FeHoO3 in Pnma, #62 by r²SCAN+U => isochoric heat capacity (50 K) 15.0 J/(mol K), isochoric heat capacity (100 K) 40.0 J/(mol K), isochoric heat capacity (200 K) 79.0 J/(mol K), isochoric heat capacity (298 K) 98.5 J/(mol K), isochoric heat capacity (600 K) 117.0 J/(mol K), isochoric heat capacity (1000 K) 122.0 J/(mol K)
Sr2Bi in I4/mmm by r²SCAN+rVV10 => isochoric heat capacity (50 K) 48.0 J/(mol K), isochoric heat capacity (100 K) 66.0 J/(mol K), isochoric heat capacity (200 K) 72.3 J/(mol K), isochoric heat capacity (298 K) 73.8 J/(mol K), isochoric heat capacity (600 K) 74.7 J/(mol K), isochoric heat capacity (1000 K) 74.7 J/(mol K)
CuO in I4/m by r2SCAN => isochoric heat capacity (50 K) 6.4 J/(mol K), isochoric heat capacity (100 K) 17.2 J/(mol K), isochoric heat capacity (200 K) 32.4 J/(mol K), isochoric heat capacity (298 K) 40.0 J/(mol K), isochoric heat capacity (600 K) 47.0 J/(mol K), isochoric heat capacity (1000 K) 48.8 J/(mol K); vs measured: CuO (C2/c): heat capacity = 42.3 J/(mol K) (298.15 K, evaluated compilation)
Pd2Gd2O5 in P4_2/m, #84 by r2SCAN => isochoric heat capacity (50 K) 35.1 J/(mol K), isochoric heat capacity (100 K) 83.7 J/(mol K), isochoric heat capacity (200 K) 147.6 J/(mol K), isochoric heat capacity (298 K) 180.0 J/(mol K), isochoric heat capacity (600 K) 211.5 J/(mol K), isochoric heat capacity (1000 K) 219.6 J/(mol K)
PtCa2O4 in Pbam, #55 by r2SCAN => isochoric heat capacity (50 K) 16.1 J/(mol K), isochoric heat capacity (100 K) 49.7 J/(mol K), isochoric heat capacity (200 K) 106.4 J/(mol K), isochoric heat capacity (298 K) 135.8 J/(mol K), isochoric heat capacity (600 K) 163.1 J/(mol K), isochoric heat capacity (1000 K) 170.1 J/(mol K)
ZrP2S6 in P4_2/m, #84 by r2SCAN => isochoric heat capacity (50 K) 45.9 J/(mol K), isochoric heat capacity (100 K) 101.7 J/(mol K), isochoric heat capacity (200 K) 162.0 J/(mol K), isochoric heat capacity (298 K) 189.0 J/(mol K), isochoric heat capacity (600 K) 214.2 J/(mol K), isochoric heat capacity (1000 K) 220.5 J/(mol K)
SrCo2As2O8 in P-1, #2 by r²SCAN+U => isochoric heat capacity (50 K) 47 J/(mol K), isochoric heat capacity (100 K) 114 J/(mol K), isochoric heat capacity (200 K) 198 J/(mol K), isochoric heat capacity (298 K) 243 J/(mol K), isochoric heat capacity (600 K) 296 J/(mol K), isochoric heat capacity (1000 K) 313 J/(mol K)
YSF in R-3m, #166 by r2SCAN => isochoric heat capacity (50 K) 13.8 J/(mol K), isochoric heat capacity (100 K) 36.6 J/(mol K), isochoric heat capacity (200 K) 59.4 J/(mol K), isochoric heat capacity (298 K) 66.9 J/(mol K), isochoric heat capacity (600 K) 72.6 J/(mol K), isochoric heat capacity (1000 K) 74.1 J/(mol K)
OsCoBaO6 in P312, #149 by r²SCAN+U => isochoric heat capacity (50 K) 34.2 J/(mol K), isochoric heat capacity (100 K) 69.3 J/(mol K), isochoric heat capacity (200 K) 128.7 J/(mol K), isochoric heat capacity (298 K) 165.6 J/(mol K), isochoric heat capacity (600 K) 206.1 J/(mol K), isochoric heat capacity (1000 K) 217.8 J/(mol K)
InMnMgO4 in P4_122, #91 by r²SCAN+U => isochoric heat capacity (50 K) 14.7 J/(mol K), isochoric heat capacity (100 K) 46.9 J/(mol K), isochoric heat capacity (200 K) 102.9 J/(mol K), isochoric heat capacity (298 K) 133.0 J/(mol K), isochoric heat capacity (600 K) 161.7 J/(mol K), isochoric heat capacity (1000 K) 170.1 J/(mol K)
In2Cu2Te3S in C2, #5 by r²SCAN+rVV10 => isochoric heat capacity (50 K) 84.8 J/(mol K), isochoric heat capacity (100 K) 144.8 J/(mol K), isochoric heat capacity (200 K) 181.6 J/(mol K), isochoric heat capacity (298 K) 191.2 J/(mol K), isochoric heat capacity (600 K) 197.6 J/(mol K), isochoric heat capacity (1000 K) 198.4 J/(mol K)
AgPd5P in P4/mmm, #123 by r2SCAN => isochoric heat capacity (50 K) 57.4 J/(mol K), isochoric heat capacity (100 K) 118.3 J/(mol K), isochoric heat capacity (200 K) 156.1 J/(mol K), isochoric heat capacity (298 K) 165.2 J/(mol K), isochoric heat capacity (600 K) 172.2 J/(mol K), isochoric heat capacity (1000 K) 173.6 J/(mol K)
Cs3Mo4O4(PO4)3 in P1 by r²SCAN+U => isochoric heat capacity (50 K) 125 J/(mol K), isochoric heat capacity (100 K) 221 J/(mol K), isochoric heat capacity (200 K) 367 J/(mol K), isochoric heat capacity (298 K) 460 J/(mol K), isochoric heat capacity (600 K) 580 J/(mol K), isochoric heat capacity (1000 K) 621 J/(mol K)
LiNbO3-type SnZnO3 in R3c, #161 by r2SCAN => isochoric heat capacity (50 K) 14.5 J/(mol K), isochoric heat capacity (100 K) 40.5 J/(mol K), isochoric heat capacity (200 K) 77.5 J/(mol K), isochoric heat capacity (298 K) 96.5 J/(mol K), isochoric heat capacity (600 K) 116.0 J/(mol K), isochoric heat capacity (1000 K) 121.5 J/(mol K)
Hg2SO4 in P2/c, #13 by r²SCAN+rVV10 => isochoric heat capacity (50 K) 50.4 J/(mol K), isochoric heat capacity (100 K) 77.7 J/(mol K), isochoric heat capacity (200 K) 106.4 J/(mol K), isochoric heat capacity (298 K) 126.0 J/(mol K), isochoric heat capacity (600 K) 154.7 J/(mol K), isochoric heat capacity (1000 K) 166.6 J/(mol K); vs measured: heat capacity = 132 J/(mol K) (298 K)
Co3LaO6 in C2/m, #12 by r²SCAN+U => isochoric heat capacity (50 K) 19 J/(mol K), isochoric heat capacity (100 K) 51 J/(mol K), isochoric heat capacity (200 K) 125 J/(mol K), isochoric heat capacity (298 K) 175 J/(mol K), isochoric heat capacity (600 K) 226 J/(mol K), isochoric heat capacity (1000 K) 241 J/(mol K)
NbO5P in P4/n, #85 by r2SCAN => isochoric heat capacity (50 K) 14.0 J/(mol K), isochoric heat capacity (100 K) 44.1 J/(mol K), isochoric heat capacity (200 K) 87.5 J/(mol K), isochoric heat capacity (298 K) 114.1 J/(mol K), isochoric heat capacity (600 K) 151.2 J/(mol K), isochoric heat capacity (1000 K) 164.5 J/(mol K)
α-quartz-type GaAsO4 in P3121 by r2SCAN => isochoric heat capacity (50 K) 21.6 J/(mol K), isochoric heat capacity (100 K) 48.0 J/(mol K), isochoric heat capacity (200 K) 84.0 J/(mol K), isochoric heat capacity (298 K) 105.6 J/(mol K), isochoric heat capacity (600 K) 133.8 J/(mol K), isochoric heat capacity (1000 K) 143.4 J/(mol K); vs measured: heat capacity = 118.26 J/(mol K) (298 K)
Ga2Mg2Se4S in P-3m1, #164 by r²SCAN+rVV10 => isochoric heat capacity (50 K) 62.1 J/(mol K), isochoric heat capacity (100 K) 134.1 J/(mol K), isochoric heat capacity (200 K) 192.6 J/(mol K), isochoric heat capacity (298 K) 208.8 J/(mol K), isochoric heat capacity (600 K) 220.5 J/(mol K), isochoric heat capacity (1000 K) 223.2 J/(mol K)
SnFe2LaO6 in P1, #1 by r²SCAN+U => isochoric heat capacity (50 K) 31 J/(mol K), isochoric heat capacity (100 K) 83 J/(mol K), isochoric heat capacity (200 K) 161 J/(mol K), isochoric heat capacity (298 K) 199 J/(mol K), isochoric heat capacity (600 K) 235 J/(mol K), isochoric heat capacity (1000 K) 244 J/(mol K)
In7S10 in R32, #155 by r²SCAN+rVV10 => isochoric heat capacity (50 K) 138 J/(mol K), isochoric heat capacity (100 K) 241 J/(mol K), isochoric heat capacity (200 K) 350 J/(mol K), isochoric heat capacity (298 K) 388 J/(mol K), isochoric heat capacity (600 K) 415 J/(mol K), isochoric heat capacity (1000 K) 420 J/(mol K)
C8H18Cl4Si2 in P-1, #2 by r²SCAN+rVV10 => isochoric heat capacity (50 K) 90 J/(mol K), isochoric heat capacity (100 K) 166 J/(mol K), isochoric heat capacity (200 K) 266 J/(mol K), isochoric heat capacity (298 K) 333 J/(mol K), isochoric heat capacity (600 K) 490 J/(mol K), isochoric heat capacity (1000 K) 611 J/(mol K)
V2CaO4 in Fddd, #70 by r²SCAN+U => isochoric heat capacity (50 K) 11.2 J/(mol K), isochoric heat capacity (100 K) 42.7 J/(mol K), isochoric heat capacity (200 K) 102.2 J/(mol K), isochoric heat capacity (298 K) 133.0 J/(mol K), isochoric heat capacity (600 K) 162.4 J/(mol K), isochoric heat capacity (1000 K) 170.1 J/(mol K)
Ca2NCl in R-3m, #166 by r2SCAN => isochoric heat capacity (50 K) 14.0 J/(mol K), isochoric heat capacity (100 K) 46.0 J/(mol K), isochoric heat capacity (200 K) 77.2 J/(mol K), isochoric heat capacity (298 K) 88.0 J/(mol K), isochoric heat capacity (600 K) 96.8 J/(mol K), isochoric heat capacity (1000 K) 98.8 J/(mol K)